## AgS2 (C2/m)
r²SCAN+rVV10 results
remark: without LO-TO splitting
ω_max(Γ): 545 1/cm

## Y3Ag3HfSe8 (#166)
r²SCAN+rVV10 results
remark: has imaginary modes; without LO-TO splitting
ω_max(Γ): 214 1/cm

## SrNiAl2 (#63)
PET-OMat-S (machine-learned potential) results
remark: without LO-TO splitting
ω_max(Γ): 331 1/cm

## 15R-SiC (R3m), +1.6% uniaxial strain along [11-20], other dimensions held
SevenNet-l3i5 (machine-learned potential) results
remark: without LO-TO splitting
ω_max(Γ): 887 1/cm
experiment: unstrained SiC (15R, R3m): highest zone-centre phonon = 965 cm⁻¹ (Raman)

## TaAs2 (#12)
PET-OMAD-S (machine-learned potential) results
remark: without LO-TO splitting
ω_max(Γ): 265 1/cm
experiment: highest zone-centre phonon = 286 cm⁻¹ (by Raman scattering, on a single crystal)

## B2 RhIn
PBEsol results
remark: without LO-TO splitting
ω_max(Γ): 179 1/cm

## BaAl2HfO6 (#148)
PBEsol results
remark: without LO-TO splitting
ω_max(Γ): 657 1/cm

## Hf3C2N (#164)
SevenNet-0 (machine-learned potential) results
remark: without LO-TO splitting
ω_max(Γ): 588 1/cm

## Cs4TlBi3 (#25)
PET-MAD-S 1.6 (machine-learned potential) results
remark: without LO-TO splitting
ω_max(Γ): 105 1/cm

## SrCaNI (#164), -1.5% biaxial strain in (0001), no Poisson relaxation
PBEsol results
remark: without LO-TO splitting
ω_max(Γ): 455 1/cm

## Ba2SiS4 (P21/m)
r²SCAN+rVV10 results
remark: without LO-TO splitting
ω_max(Γ): 537 1/cm

## NaCl-type GaSb
HSE06 results
remark: without LO-TO splitting
ω_max(Γ): 114 1/cm
experiment: GaSb (F-43m): highest zone-centre phonon = 226 cm⁻¹ (by Raman scattering, on a bulk sample)

## LuOs2Ge2 (#139)
r2SCAN results
remark: without LO-TO splitting
ω_max(Γ): 292 1/cm

## Cd2Zn3S2Se3 (#160), -1% equibiaxial strain in (11-20)
PET-OMAD-S (machine-learned potential) results
remark: without LO-TO splitting
ω_max(Γ): 326 1/cm

## Hf2ZrS2Se4 (#12), -3% biaxial strain in (001), no Poisson relaxation
PET-OMat-S+D3(BJ) (machine-learned potential) results
remark: without LO-TO splitting
ω_max(Γ): 320 1/cm

## TiV2MoO6 (#146), +2.4% equibiaxial strain in (11-20)
PET-OMat-S (machine-learned potential) results
remark: without LO-TO splitting
ω_max(Γ): 619 1/cm

## LiSi2B (#137)
r2SCAN results
remark: without LO-TO splitting
ω_max(Γ): 698 1/cm

## Ag2O (#225)
HSE06 results
remark: without LO-TO splitting
ω_max(Γ): 107 1/cm
experiment: Ag2O (Pn-3m): highest zone-centre phonon = 540 cm⁻¹ (powder, 300 K, far-infrared absorption)

## rock-salt TlBr (Fm-3m)
PET-MAD-S 1.6 (machine-learned potential) results
remark: without LO-TO splitting
ω_max(Γ): 59 1/cm
experiment: TlBr (Pm-3m): zone-centre TO phonon = 43 cm⁻¹ (infrared reflectivity oscillator fit)

## Ga5Sb2As3 (#119)
r2SCAN results
remark: without LO-TO splitting
ω_max(Γ): 261 1/cm

## InTaO4 (#65)
MACE-MPA-0 (machine-learned potential) results
remark: without LO-TO splitting
ω_max(Γ): 753 1/cm
experiment: InTaO4 (P2/c): highest zone-centre phonon = 829 cm⁻¹ (powder, Raman scattering)

## urea phase IV (CH4N2O), P = 2 GPa
HSE06+D3(BJ) results
remark: without LO-TO splitting
ω_max(Γ): 3651 1/cm

## BeZnSe2 (#26)
r2SCAN results
remark: without LO-TO splitting
ω_max(Γ): 518 1/cm

## HgGa2Se2 (#166)
r²SCAN+rVV10 results
remark: without LO-TO splitting
ω_max(Γ): 311 1/cm